Computed values

Formula, Symmetry, System, observed, Functional, Remark, Result
TlPbBr2Cl, Cmcm, -, -, r²SCAN+rVV10, -, low-frequency dielectric constant 19
WAlN2, P3m1, -, -, PET-OMat-S (machine-learned potential), -, lowest zone-centre optic mode frequency (negative when imaginary) 171.3 cm^-1
Li2CuSb, F-43m, -, -, PBEsol, -, isotropic shear modulus μ (Hill approximation) 39.19 GPa; modulus of elasticity (Hill average) 96.29 GPa; elastic constant C11 82.82 GPa; elastic constant C12 47.24 GPa; elastic constant C44 66.00 GPa
Na4Ni3MnO8, R-3m, -, -, r2SCAN, -, ρ 4.75 g cm⁻³; decomposition energy ΔEd (compound minus competing phases) 8 meV per atom; atomization energy per atom 4.36 eV per atom; N(EF) 0.34 per eV per atom
NbSeBr, P6_3mc, -, -, optB86b-vdW, -, exfoliation energy (E_exf) 27.9 meV/Å^2
Li2CaGeO4, I-42m, +3% biaxial strain in the (001) plane, -, HSEsol, -, theoretical energy gap 5.8 eV
Sr2CoZr2O7, Cmcm, -, -, r²SCAN+U, -, atomic volume 15 A^3/atom
haydeeite (Cu3Mg(OH)6Cl2), -, -, -, constrained RPA (on PBEsol's bands without spin), -, interionic electron-transfer cost normalised to the hopping-induced spread of the orbitals 4.79; U_cRPA/W for the frontier d states 4.29; on-site Coulomb repulsion U in the frontier d bands from constrained RPA 3.2 eV
LiNdTi2O6, Pbcm, -, -, r2SCAN, -, ρ 5.11 g cm⁻³; decomposition energy ΔEd (compound minus competing phases) 26 meV per atom
Tl2HgGeTe4, I-42m, -, -, r²SCAN+rVV10, -, ρ 7.84 g cm⁻³; atomization energy per atom 2.68 eV per atom
ZrSiC2, P3m1, -, -, PBE, -, hole eff. mass (directional harmonic avg.) 0.362 m0
LaAuGe, P6_3mc, ε_biax = -1.5% in the (0001) plane, -, r²SCAN+SOC, -, theoretical energy gap 0.0 eV
ZrW2TiSi4, Pmm2, -, -, PBE, doubtful: it includes the strain energy of another functional's geometry, formation enthalpy -0.2 eV per atom
AlReO4, C2/m, -, -, PBE, -, atomic volume 10 A^3/atom
Ni3CdN, Pm-3m, +3% biaxial strain in the (001) plane, -, SevenNet-l3i5 (machine-learned potential), -, energy relative to the unstrained structure 13.73 meV per atom; half-trace of the in-plane stress tensor (compression negative) 6.705 GPa
wurtzite GaN, P63mc, -2.25% biaxial strain in the (0001) plane, unstrained GaN (P63mc): volume = 11.52 Å³/atom (diffraction), PET-MAD-S 1.6 (machine-learned potential), -, atomic volume 11 A^3/atom
Ca3NSb, Pm-3m, +2.4% [001] uniaxial strain, -, MACE-MPA-0 (machine-learned potential), -, energy relative to the unstrained structure 3.802 meV per atom; stress along the uniaxial loading direction (positive for tension) 2.153 GPa
Li2MgTiO4, Pmn2_1, -, -, r2SCAN, -, formation enthalpy -2.8 eV per atom
Al2Se3, Cc, -, "band gap = 3.1 eV, density = 3.91 g/cm³ (monoclinic)", HSE06, -, theoretical Eg^dir 2.92 eV; ρ 3.79 g cm⁻³; decomposition energy ΔEd (compound minus competing phases) 16 meV per atom
zinc-blende CdTe, F-43m, -1.5% biaxial strain in the (001) plane, "unstrained CdTe (F-43m): thermal conductivity = 0.06 W/(cm K) (300 K), thermal conductivity = 7.5 W/(m K) (300 K); unstrained CdTe (sphalerite, F-43m): thermal conductivity = 5.85 W/(m K) (300 K)", PBEsol, -, lowest zone-centre optic mode frequency (negative when imaginary) 143.9 cm^-1; isotropic average of the lattice thermal conductivity tensor at 300 K 6.257 W/mK; phonon thermal conductivity κph in the plane normal to c at 300 K 6.084 W/mK; lattice thermal conductivity κL along c at 300 K 6.602 W/mK; average κL at 300 K (isotopically pure) 6.418 W/mK
GaBP2, P-4m2, at a pressure of 3 GPa, -, PBEsol, -, dilatation ΔV/V -2.406 %
NiAl, P-6m2, at the lattice parameters of AgAl, -, PBE, without LO-TO splitting, highest phonon wavenumber at q = 0 (without LO–TO splitting) 110 cm^-1
NaInO2, R-3m, +0.5% [0001] uniaxial strain, -, PBEsol, -, lowest zone-centre optic mode frequency (negative when imaginary) 144.2 cm^-1; isotropic average of the lattice thermal conductivity tensor at 300 K 9.964 W/mK; phonon thermal conductivity κph in the plane normal to c at 300 K 12.71 W/mK; average κL at 300 K (isotopically pure) 9.975 W/mK
Ta2Co, I4/mcm, -, volume = 15.49 Å³/atom (diffraction), PBEsol, -, atomic volume 15 A^3/atom
Yb2GaTaO6, P2_1/c, -, -, PBE, -, theoretical energy gap 0.3 eV
Zn2SnGeO6, R3, -, -, PBE, -, atomic volume 11 A^3/atom
hexagonal antiperovskite NaBa3N, -, -, -, r²SCAN+rVV10, -, spin polarization of the current (negative for minority spin) 0.0 %; root mean square Fermi velocity 4.15 10⁵ m/s; minimum plasma energy ħω_p over all directions 2.39 eV; ρ0λ 30.3 10⁻¹⁶ Ω m²; product of bulk resistivity and mean free path along the most favourable axis 27.7 10⁻¹⁶ Ω m²; resistivity–mean free path product along the least favorable axis 37.4 10⁻¹⁶ Ω m²
Li2SrTiO4, P6_3cm, -, -, HSE06, -, theoretical Eg^dir 5.56 eV; ρ 3.42 g cm⁻³; decomposition energy ΔEd (compound minus competing phases) 35 meV per atom
YbHg3, P6_3/mmc, -, -, r2SCAN, -, ρ 13.44 g cm⁻³; decomposition energy ΔEd (compound minus competing phases) -43 meV per atom; atomization energy per atom 1.29 eV per atom; N(EF) 0.54 per eV per atom
AlB2-type NbB2, -, -0.5% [0001] uniaxial strain, -, WC, -, electronic DOS in a window of about ±0.2 eV centered on the Fermi energy 0.333 states/eV per atom; ⟨vF⟩ 8.290 10⁵ m/s; energy relative to the unstrained structure 0.314 meV per atom; stress along the uniaxial loading direction (positive for tension) -1.812 GPa
NbO2Cl, I4, NM calculation, -, r²SCAN+rVV10, -, ρ 3.37 g cm⁻³; atomization energy per atom 5.87 eV per atom
BaSr3Nb2Mo2O12, P-4, -, -, r²SCAN+U, -, ρ 6.03 g cm⁻³